Simulation summary

At the PBEsol level, orthorhombic WNi2 (Immm) ((001)-plane biaxial strain: -1%) (remark: without LO-TO splitting) shows a top zone-centre optical mode of 278 cm⁻¹.

According to PET-OMat-S (machine-learned potential), monoclinic Cd2Zn3Se2Te3 (Cm) (remark: without LO-TO splitting) has a top zone-centre optical mode of 192 cm⁻¹.

According to optB88-vdW, 4H-Ge (sheared by +4.5% between the [0001] and [11-20] axes) (remark: doubtful: differences from other cells or methods may come from unequal k-meshes, smearings or other settings; without LO-TO splitting) has a top zone-centre optical mode of 274 cm⁻¹. In the lab, unstrained Ge (diamond cubic, Fd-3m) shows a highest zone-centre phonon of 300.5 cm⁻¹ (300 K, micro-Raman spectroscopy).

According to HSE06, hexagonal BaZnGe (P63/mmc) (+2.4% biaxial strain in (0001), no Poisson relaxation) (remark: without LO-TO splitting) has a top zone-centre optical mode of 170 cm⁻¹.

According to SevenNet-0 (machine-learned potential), monoclinic NaSeO2F (P21/m) (remark: without LO-TO splitting) has a top zone-centre optical mode of 848 cm⁻¹.

At the LDA level, BN (F-43m) (remark: without LO-TO splitting) shows a top zone-centre optical mode of 1068 cm⁻¹. Measurements on it find a highest zone-centre phonon of 1056 cm⁻¹ (zinc blende (cubic), Raman scattering).

According to HSE06, TiCoCuGa (F-43m) (at 4 GPa) (remark: without LO-TO splitting) has a top zone-centre optical mode of 274 cm⁻¹.

According to MACE-MPA-0 (machine-learned potential), tetragonal NbAu3 (P4/nmm) (remark: without LO-TO splitting) has a top zone-centre optical mode of 140 cm⁻¹.

At the rVV10 level, tetragonal HgSnSe2 (P4/mmm) (remark: without LO-TO splitting) shows a top zone-centre optical mode of 121 cm⁻¹.

According to HSE06, ZnO (P3m1) (remark: without LO-TO splitting) has a top zone-centre optical mode of 571 cm⁻¹. As measured, ZnO (P63mc) has a highest zone-centre phonon of 551.7 cm⁻¹ (single crystal, 10 K, inelastic neutron scattering).

At the r2SCAN level, BaMg4Ga2Si (P4/mmm) (remark: without LO-TO splitting) shows a top zone-centre optical mode of 282 cm⁻¹.

At the SevenNet-l3i5 (machine-learned potential) level, monoclinic Nb6Cr (C2/m) (-0.5% axial strain in the [100] direction) (remark: without LO-TO splitting) shows a top zone-centre optical mode of 225 cm⁻¹.

At the HSE06 level, orthorhombic TiIr2 (Pnma) (remark: without LO-TO splitting) shows a top zone-centre optical mode of 285 cm⁻¹.

At the r2SCAN level, CaAl2O4 (P21) (remark: without LO-TO splitting) shows a top zone-centre optical mode of 895 cm⁻¹.

At the r2SCAN level, TiTaMo2O6 (R3) (remark: without LO-TO splitting) shows a top zone-centre optical mode of 602 cm⁻¹.

At the PBEsol level, CoPd3Si8 (Cmmm) (remark: without LO-TO splitting) shows a top zone-centre optical mode of 385 cm⁻¹.

At the r²SCAN+U level, rhombohedral SrMn(CO3)2 (R-3c) (remark: without LO-TO splitting) shows a top zone-centre optical mode of 1431 cm⁻¹.

At the r2SCAN level, monoclinic KSr2IO6 (P21/c) (remark: has imaginary modes; without LO-TO splitting) shows a top zone-centre optical mode of 706 cm⁻¹.

According to MACE-MPA-0 (machine-learned potential), orthorhombic HfZr3Ga2 (Fmm2) (remark: without LO-TO splitting) has a top zone-centre optical mode of 170 cm⁻¹.

According to PET-MAD-S 1.6 (machine-learned potential), monoclinic AgZn4 (C2/m) (remark: without LO-TO splitting) has a top zone-centre optical mode of 177 cm⁻¹.

According to MACE-MPA-0 (machine-learned potential), tetragonal HfZrTa2Ge2 (I4mm) (-1% axial strain in the [110] direction) (remark: without LO-TO splitting) has a top zone-centre optical mode of 228 cm⁻¹.

According to PET-OMat-S (machine-learned potential), rhombohedral In3Ga2N5 (R3m) (remark: without LO-TO splitting) has a top zone-centre optical mode of 649 cm⁻¹.

According to PBEsol, CrRh2 (P63/mmc) (-1% biaxial strain in the (11-20) plane) (remark: without LO-TO splitting) has a top zone-centre optical mode of 354 cm⁻¹.

According to PBEsol, orthorhombic Cs2HfSe3 (Cmcm) (remark: without LO-TO splitting) has a top zone-centre optical mode of 256 cm⁻¹.